Simulation summary

monoclinic V3Co7 [C2/m], manganese-on-vanadium substitution (Mn_V) (next to 12 Co), 1 in 9 by GGA-PBEsol -> average DOS within approximately ±0.4 eV of the Fermi level 1.120 states/eV per atom, degree of spin polarisation around E_F 8.72 %, total magnetization of the cell 2.681 Bohr magnetons, largest on-site spin moment 2.252 Bohr magnetons
beta-pyrochlore RbOs2O6 by HSE -> atomic volume 14.3 Å3/atom; vs experiment: volume 14.37 Å³/atom (300 K, diffraction)